Computed values

## TiTaAl₂ (I4/mmm)
PBEsol results
mean atomic volume: 16.0 Å³ per atom

## Sc₂GeO (R3̄m)
r2SCAN results
mean atomic volume: 15.1 Å³ per atom

## Zr₂Nb₅ (I4/mmm)
PBEsol results
mean atomic volume: 18.8 Å³ per atom

## Sc₃Be₂Si₂As (P6̄m2)
r2SCAN+rVV10 results
mean atomic volume: 16.5 Å³ per atom

## ScAl₂N₃ (I4̄m2)
PBE results
mean atomic volume: 11.9 Å³ per atom

## Li2PtP (R-3m)
r2SCAN results
mean atomic volume: 14.6 Å³ per atom

## alpha-SnSe
rev-vdW-DF2 results
mean atomic volume: 27.5 Å³ per atom
observed: SnSe (Fm-3m): volume 27.27 Å³/atom (diffraction)

## In₂BP₃ (I4̄m2)
PBE results
mean atomic volume: 20.7 Å³ per atom

## MnHfBr₆ (P3̄1c)
r2SCAN+U+rVV10 results
mean atomic volume: 29.8 Å³ per atom

## RuRh3 (Pm-3m)
MACE-MPA-0 (machine-learned potential) results
mean atomic volume: 14.1 Å³ per atom

## Ba₅Cd₄Zn₆O₁₅ (C2/m)
r2SCAN results
mean atomic volume: 14.4 Å³ per atom

## Rb₂Hg₃S₄ (Ibam)
r2SCAN+rVV10 results
mean atomic volume: 27.2 Å³ per atom

## KMnO₄ (I4₁/a), spin polarization neglected
PBE results
mean atomic volume: 17.2 Å³ per atom
observed: KMnO4 (Pnma): volume 16.20 Å³/atom (diffraction)

## phi-AgIn2 (I4/mcm), at 1 GPa
PBE results
mean atomic volume: 23.3 Å³ per atom
observed: AgIn2 (I4/mcm) at ambient pressure: volume 22.17 Å³/atom (diffraction)

## orthorhombic TlBr
rev-vdW-DF2 results
mean atomic volume: 33.7 Å³ per atom
observed: TlBr (Pm-3m): volume 31.52 Å³/atom (diffraction)

## B₂NP (P3m1), under biaxial strain of -0.75% in the (0001) plane
PBE results
mean atomic volume: 8.7 Å³ per atom

## Cr₇V₃O₁₆ (P1)
r2SCAN+U results
mean atomic volume: 9.9 Å³ per atom

## SnSi₅ (I4̄m2)
LDA results
mean atomic volume: 21.5 Å³ per atom

## Mn3TiO6 (P1)
r2SCAN+U results
mean atomic volume: 11.0 Å³ per atom

## Li3CuMo2O8 (R-3m)
r2SCAN results
mean atomic volume: 10.8 Å³ per atom

## Rb₆CdBr₈F₃₂ (P422)
r2SCAN+rVV10 results
mean atomic volume: 18.1 Å³ per atom

## nitratine (NaNO₃)
LDA results
mean atomic volume: 11.4 Å³ per atom
observed: volume 12.50 Å³/atom (diffraction)

## ThNI (P4/nmm)
HSE06+D3 results
mean atomic volume: 24.5 Å³ per atom

## B2 MgAg, under biaxial strain of +4.5% in the (001) plane
r2SCAN results
remark: doubtful: the k-mesh, or the interpolation on it, may be too coarse
mean atomic volume: 18.8 Å³ per atom
observed: unstrained MgAg (Pm-3m): volume 18.00 Å³/atom (diffraction)